Simulation summary

PBEsol+DMFT at 600 K run on Ruddlesden-Popper Ba2RuO4 finished: magnetic-ion character at the poorer band edge in DMFT, set to 0 if gapless or if a wide band determines the gap = 0.00 %, electronic heat capacity coefficient by DMFT = 25.2 mJ/(mol K²)
PBEsol+DMFT at 600 K with a fixed double counting run on Ti5CuBi3 (P6_3/mcm) finished: magnetic-ion character at the poorer band edge in DMFT, set to 0 if gapless or if a wide band determines the gap = 0.00 %, electronic heat capacity coefficient by DMFT = 15.57 mJ/(mol K²)
PBEsol+DMFT at 600 K with a fixed double counting run on ScTcGa (Imma) finished: magnetic-ion character at the poorer band edge in DMFT, set to 0 if gapless or if a wide band determines the gap = 0.00 %, electronic heat capacity coefficient by DMFT = 5.85 mJ/(mol K²)
r2SCAN+DMFT at 600 K with a fixed double counting run on YCoIn5 (P4/mmm) finished: magnetic-ion character at the poorer band edge in DMFT, set to 0 if gapless or if a wide band determines the gap = 0.00 %, electronic heat capacity coefficient by DMFT = 6.23 mJ/(mol K²)
PBEsol+DMFT at 600 K with a fixed double counting run on Cr3Zn2N (P4132), double counting: fixed, bands: pbesol, kelvin: 600 finished: magnetic-ion character at the poorer band edge in DMFT, set to 0 if gapless or if a wide band determines the gap = 0.00 %, electronic heat capacity coefficient by DMFT = 24.6 mJ/(mol K²)
r2SCAN+DMFT at 600 K with a fixed double counting run on Y9Fe4Ni2 (P-1), double counting: fixed, bands: r2scan, kelvin: 600 finished: magnetic-ion character at the poorer band edge in DMFT, set to 0 if gapless or if a wide band determines the gap = 0.00 %, electronic heat capacity coefficient by DMFT = 80 mJ/(mol K²)
r2SCAN+DMFT at 600 K with a fixed double counting run on Th5Co9Si11 (I-4), double counting: fixed, bands: r2scan, kelvin: 600 finished: magnetic-ion character at the poorer band edge in DMFT, set to 0 if gapless or if a wide band determines the gap = 0.00 %, electronic heat capacity coefficient by DMFT = 70 mJ/(mol K²)
r2SCAN+DMFT at 600 K with a fixed double counting run on Fe2GaSi (P4/mmm) finished: magnetic-ion character at the poorer band edge in DMFT, set to 0 if gapless or if a wide band determines the gap = 0.00 %, electronic heat capacity coefficient by DMFT = 9.2 mJ/(mol K²)
r2SCAN+DMFT at 600 K with a fixed double counting run on Dy3Co3Cu (Cmcm) (remark: 4f levels left out) finished: magnetic-ion character at the poorer band edge in DMFT, set to 0 if gapless or if a wide band determines the gap = 0.00 %, electronic heat capacity coefficient by DMFT = 34.79 mJ/(mol K²)
PBEsol+DMFT at 600 K with a fixed double counting run on Li5IrZn2 (Pbam) finished: magnetic-ion character at the poorer band edge in DMFT, set to 0 if gapless or if a wide band determines the gap = 0.00 %, electronic heat capacity coefficient by DMFT = 6.16 mJ/(mol K²)
PBEsol+DMFT at 600 K with a fixed double counting run on HfTi2C3 (Immm) finished: magnetic-ion character at the poorer band edge in DMFT, set to 0 if gapless or if a wide band determines the gap = 0.00 %, electronic heat capacity coefficient by DMFT = 2.4 mJ/(mol K²)
PBEsol+DMFT at 600 K with a fixed double counting run on Lu4V4GeSi3 (Amm2), double counting: fixed, bands: pbesol, kelvin: 600 finished: magnetic-ion character at the poorer band edge in DMFT, set to 0 if gapless or if a wide band determines the gap = 0.00 %, electronic heat capacity coefficient by DMFT = 43 mJ/(mol K²)
r2SCAN+DMFT at 600 K with a fixed double counting run on NbVSi4 (P2) finished: magnetic-ion character at the poorer band edge in DMFT, set to 0 if gapless or if a wide band determines the gap = 0.00 %, electronic heat capacity coefficient by DMFT = 7.02 mJ/(mol K²)
r2SCAN+DMFT at 600 K with a fixed double counting run on Ti2Co3RuIn2 (Pn-3m), double counting: fixed, bands: r2scan, kelvin: 600 finished: magnetic-ion character at the poorer band edge in DMFT, set to 0 if gapless or if a wide band determines the gap = 0.00 %, electronic heat capacity coefficient by DMFT = 21.6 mJ/(mol K²)
PBEsol+DMFT at 600 K with a fixed double counting run on Ti4Zn3Al (Pmmm) finished: magnetic-ion character at the poorer band edge in DMFT, set to 0 if gapless or if a wide band determines the gap = 0.00 %, electronic heat capacity coefficient by DMFT = 28.0 mJ/(mol K²)
PBEsol+DMFT at 600 K with a fixed double counting run on MoMn5C3 (Cm), double counting: fixed, bands: pbesol, kelvin: 600 finished: magnetic-ion character at the poorer band edge in DMFT, set to 0 if gapless or if a wide band determines the gap = 0.00 %, electronic heat capacity coefficient by DMFT = 82.8 mJ/(mol K²)
r2SCAN+DMFT at 600 K with a fixed double counting run on NaFe4Sb12 (P2/m) finished: magnetic-ion character at the poorer band edge in DMFT, set to 0 if gapless or if a wide band determines the gap = 0.00 %, electronic heat capacity coefficient by DMFT = 54 mJ/(mol K²); vs experimental value: NaFe4Sb12 (Im-3): Sommerfeld coefficient 145 mJ/(mol K²) (below 14 K, from the heat capacity, on a polycrystal)
PBEsol+DMFT at 600 K with a fixed double counting run on BaFeNiP2 (I-4m2), double counting: fixed, bands: pbesol, kelvin: 600 finished: magnetic-ion character at the poorer band edge in DMFT, set to 0 if gapless or if a wide band determines the gap = 0.00 %, electronic heat capacity coefficient by DMFT = 22.5 mJ/(mol K²)
PBEsol+DMFT at 600 K with a fixed double counting run on Ti2V5Al (P4/mmm), double counting: fixed, bands: pbesol, kelvin: 600 finished: magnetic-ion character at the poorer band edge in DMFT, set to 0 if gapless or if a wide band determines the gap = 0.00 %, electronic heat capacity coefficient by DMFT = 40.8 mJ/(mol K²)
r2SCAN+DMFT at 600 K with a fixed double counting run on Ti4Mn (P213), double counting: fixed, bands: r2scan, kelvin: 600 finished: magnetic-ion character at the poorer band edge in DMFT, set to 0 if gapless or if a wide band determines the gap = 0.00 %, electronic heat capacity coefficient by DMFT = 26.0 mJ/(mol K²)
r2SCAN+DMFT at 600 K with a fixed double counting run on rock-salt titanium nitride (TiN) (Fm-3m) finished: magnetic-ion character at the poorer band edge in DMFT, set to 0 if gapless or if a wide band determines the gap = 0.00 %, electronic heat capacity coefficient by DMFT = 2.2 mJ/(mol K²); vs experimental value: Sommerfeld coefficient 2.5 mJ/(mol K²) (low-temperature specific heat)
r2SCAN+DMFT at 600 K with a fixed double counting run on ZrNbGa (I4/mmm) finished: magnetic-ion character at the poorer band edge in DMFT, set to 0 if gapless or if a wide band determines the gap = 0.00 %, electronic heat capacity coefficient by DMFT = 6.57 mJ/(mol K²)
r2SCAN+DMFT at 600 K with a fixed double counting run on LaMg4Ni2 (I4/mmm), double counting: fixed, bands: r2scan, kelvin: 600 finished: magnetic-ion character at the poorer band edge in DMFT, set to 0 if gapless or if a wide band determines the gap = 0.00 %, electronic heat capacity coefficient by DMFT = 15.82 mJ/(mol K²)
PBEsol+DMFT at 600 K with a fixed double counting run on Sc3Fe2Si3 (Cmcm) finished: magnetic-ion character at the poorer band edge in DMFT, set to 0 if gapless or if a wide band determines the gap = 0.00 %, electronic heat capacity coefficient by DMFT = 12.24 mJ/(mol K²)
PBEsol+DMFT at 600 K with a fixed double counting run on Ti2In2N (R-3m) finished: magnetic-ion character at the poorer band edge in DMFT, set to 0 if gapless or if a wide band determines the gap = 0.00 %, electronic heat capacity coefficient by DMFT = 8.35 mJ/(mol K²)
PBEsol+DMFT at 600 K with a fixed double counting run on HfTi (Pm-3m), double counting: fixed, bands: pbesol, kelvin: 600 finished: magnetic-ion character at the poorer band edge in DMFT, set to 0 if gapless or if a wide band determines the gap = 0.00 %, electronic heat capacity coefficient by DMFT = 12.2 mJ/(mol K²)
r2SCAN+DMFT at 600 K with a fixed double counting run on V11Mn8Al5 (P4/mmm) finished: magnetic-ion character at the poorer band edge in DMFT, set to 0 if gapless or if a wide band determines the gap = 0.00 %, electronic heat capacity coefficient by DMFT = 149 mJ/(mol K²)
PBEsol+DMFT at 600 K with a fixed double counting run on Fe2B3 (P2_1/m), double counting: fixed, bands: pbesol, kelvin: 600 finished: magnetic-ion character at the poorer band edge in DMFT, set to 0 if gapless or if a wide band determines the gap = 0.00 %, electronic heat capacity coefficient by DMFT = 34.5 mJ/(mol K²)
PBEsol+DMFT at 600 K with a fixed double counting run on Ba2NiZn (Amm2), double counting: fixed, bands: pbesol, kelvin: 600 finished: magnetic-ion character at the poorer band edge in DMFT, set to 0 if gapless or if a wide band determines the gap = 0.00 %, electronic heat capacity coefficient by DMFT = 7.00 mJ/(mol K²)
PBEsol+DMFT at 600 K with a fixed double counting run on V9InSn2 (P4/mmm) finished: magnetic-ion character at the poorer band edge in DMFT, set to 0 if gapless or if a wide band determines the gap = 0.00 %, electronic heat capacity coefficient by DMFT = 41 mJ/(mol K²)
r2SCAN+DMFT at 600 K with a fixed double counting run on Ti6Ga2P (P-62m) finished: magnetic-ion character at the poorer band edge in DMFT, set to 0 if gapless or if a wide band determines the gap = 0.00 %, electronic heat capacity coefficient by DMFT = 17.19 mJ/(mol K²)
PBEsol+DMFT at 600 K with a fixed double counting run on Ti3Si (I-42m), double counting: fixed, bands: pbesol, kelvin: 600 finished: magnetic-ion character at the poorer band edge in DMFT, set to 0 if gapless or if a wide band determines the gap = 0.00 %, electronic heat capacity coefficient by DMFT = 15.6 mJ/(mol K²)